Thallium (Tl)'s first ionization energy is 589 kJ/mol. Lead (Pb) has a first ionization energy of 716 kJ/mol. Tables give the first ionization energy of bismuth (Bi) as 703 kJ/mol. What is the first ionization energy of polonium (Po)? It is 812 kJ/mol.